First-principles data

In the lab, ZrO (Fm-3m) shows a volume of 12.33 Å³/atom (diffraction). r2SCAN gives hexagonal ZrO an atomic volume of 12.9 Å^3/atom.
r²SCAN+rVV10 predicts that C12H8Cl2N2 [P21/c] has a C11 of 28.7 GPa, a C12 of 5.9 GPa, a C13 of 6.2 GPa, a C22 of 17.0 GPa, a C23 of 8.4 GPa and a C33 of 21.2 GPa.
r2SCAN gives the Ca-Pt-Ga-Al compound Ca2Pt4Ga3Al [P-4m2] an average QTAIM atomic volume of Ca of 13.4 Å³, an average QTAIM atomic volume of Pt of 26.7 Å³, an average QTAIM atomic volume of Ga of 14.7 Å³ and an average QTAIM atomic volume of Al of 7.2 Å³.
r2SCAN predicts that wurtzite MgS has a magnitude of C_Q(S) of 0.259 MHz and a S NQR frequency ν_NQR (highest line) of 0.130 MHz.
r2SCAN gives In7N3As3Sb [Imm2] (-0.8% uniaxial strain parallel to [001]) (remark: without LO-TO splitting) a highest optical phonon frequency at Γ of 484 cm^-1.
r2SCAN gives Hf3Pd2ZnAl3 [P-62m] an average QTAIM atomic volume of Hf of 14.8 Å³, an average QTAIM atomic volume of Pd of 26.2 Å³, an average QTAIM atomic volume of Zn of 24.1 Å³ and an average QTAIM atomic volume of Al of 11.5 Å³.
r2SCAN gives TiCuAuGa [F-43m] a Re(ε) at 633 nm of 0.85 and an imaginary part of the dielectric function at 633 nm of 16.
r2SCAN predicts that Co2LaGeP [I4mm] has a 5d-projected electron count per La site in the occupied bands of 2.3, an occupied La 5d band center relative to the Fermi level of -2.98 eV, a 4f-projected electron count per La site in the occupied bands of 0.2, an occupied La 4f band center relative to the Fermi level of -2.01 eV, a 3d-projected electron count per Co site in the occupied bands of 7.9 and an occupied Co 3d band center relative to the Fermi level of -1.96 eV.
EAM (force field) gives CoPt3 [Cmmm] (remark: without LO-TO splitting) a highest optical phonon frequency at Γ of 214 cm^-1.
r2SCAN predicts that the Pd-Pt-Al compound Pd2Pt8Al [Immm] has an ω_p of 4.09 eV, a Fermi velocity v_F (rms) of 3.46 ×10⁵ m/s, a figure of merit ρ_0λ of 11.3 ×10⁻¹⁶ Ω m², a ħω_p,min of 3.38 eV, a maximum plasma frequency of 4.51 eV and a ρλ product along the best axis of 9.13 ×10⁻¹⁶ Ω m².
r2SCAN predicts that Na2SiS3 [P21/c] has an average QTAIM atomic volume of Na of 10.1 Å³, an average QTAIM atomic volume of Si of 5.8 Å³ and an average QTAIM atomic volume of S of 36.7 Å³.
r²SCAN+rVV10 gives the manganese tin sulfide Mn2SnS6 [C2/m] a S a-axis RMS displacement at 298 K of 0.103 Å, an rms displacement of S along the b axis at 298 K of 0.088 Å and a u_rms,∥c(S, 298 K) of 0.100 Å.